{"formula": "BaB6", "sg": "Pm-3m", "xc": "BEEF-vdW", "stiffness matrix element C33 [GPa]": 382, "stiffness matrix element C44 [GPa]": 106, "stiffness matrix element C66 [GPa]": 106}
{"formula": "SrAu4Bi4", "sg": "I4/m", "xc": "PET-OMat-S (machine-learned potential)", "bulk modulus K [GPa]": 36}
{"formula": "Cu2Ga2Se3S", "sg": "C2", "xc": "r²SCAN", "vibrational free energy F_vib at T = 50 K [meV atom⁻¹]": 31, "vibrational free energy F_vib at T = 100 K [meV atom⁻¹]": 27, "vibrational free energy F_vib at T = 200 K [meV atom⁻¹]": 7, "vibrational free energy F_vib at T = 298 K [meV atom⁻¹]": -24, "vibrational free energy F_vib at T = 600 K [meV atom⁻¹]": -160, "vibrational free energy F_vib at T = 1000 K [meV atom⁻¹]": -401}
{"formula": "(001) SrVN2 surface", "sg": "P2_1/c", "case": "terminated by Sr over N", "xc": "r²SCAN", "γ_surf [J/m²]": 1.30}
{"formula": "C", "sg": "Fd-3m", "case": "-1.2% biaxial strain in the (110) plane", "xc": "AIREBO (force field)", "cell volume per atom [A^3/atom]": 5.5, "observed": "unstrained C (Fd-3m): volume = 5.67 Å³/atom (313 K, diffraction)"}
{"formula": "FeAl", "sg": "Imma", "xc": "r²SCAN", "elastic modulus c44 [GPa]": 42.2, "elastic modulus c55 [GPa]": 157, "elastic modulus c66 [GPa]": 120}
{"formula": "Cs4BiPa3O12", "sg": "Im-3m", "xc": "HSE", "calculated bandgap energy [eV]": 2.27}
{"formula": "BaTiOF4", "sg": "Pbcm", "case": "at 300 K", "xc": "r²SCAN", "phonon frequency at which cumulative κ_lat reaches 50% of the total [cm-1]": 57, "phonon frequency at which cumulative κ_lat reaches 90% of the total [cm-1]": 584}
{"formula": "CrB-type NbB", "sg": "Cmcm", "case": "+2% uniaxial strain along [100], other dimensions held", "xc": "r²SCAN", "average nearest-neighbor distance ⟨d_NN⟩ [Å]": 2.157, "distance from niobium to the closest atom in its first coordination shell [Å]": 2.430, "longest Nb–X distance (X = first-shell neighbor) [Å]": 2.594}
{"formula": "RbLa9Ir4O24", "sg": "I4/m", "xc": "r²SCAN", "rms displacement of O along c at 298 K [Å]": 0.086, "√⟨u_⊥c²⟩ of O at 298 K [Å]": 0.104}
{"formula": "MgZr2Nb", "sg": "P4/mmm", "xc": "r²SCAN", "total magnetic moment per atom [Bohr magnetons per atom]": 0.00}
{"formula": "Y2ZrCo2", "sg": "Immm", "xc": "r²SCAN", "calculated bandgap energy [eV]": 0.00}
{"formula": "W3TaRh2", "sg": "Fmm2", "xc": "r2SCAN+SOC", "density of states within about 0.2 eV of the Fermi energy [states/eV per atom]": 0.837}
{"formula": "Pb4SSe2Te", "sg": "Cmmm", "case": "P_Se, 1 in 8", "xc": "HSE", "remark": "doubtful: it includes the strain energy of another functional's geometry", "substitutional energy [eV]": 2.15}
{"formula": "MoNi6Pd", "sg": "P4/mmm", "xc": "r2SCAN + SOC", "MCA constant [MJ/m³]": 0.22, "anisotropy energy E_ani [meV per magnetic atom]": 0.13}
{"formula": "SrTiO3", "sg": "Imma", "case": "O 1s core level", "xc": "HSE", "binding energy E_B (E_VBM = 0) [eV]": 526.36}